crystal	symmetry	system	theory	atomic volume [A^3/atom]	measured
Hf2CN4	P-3m1	-	DFT-PBE	12.5	-
ordered Cd0.5Hg0.5Te	R3m	-	DFT-PBEsol	34.4	-
BiTeCl	Pmmn	-	r2SCAN+rVV10	34.0	-
Pd	-	-2% isotropic strain within the (001) plane	PET-OMat-S (machine-learned potential)	15.2	unstrained Pd (Fm-3m): volume = 14.75 Å³/atom (diffraction)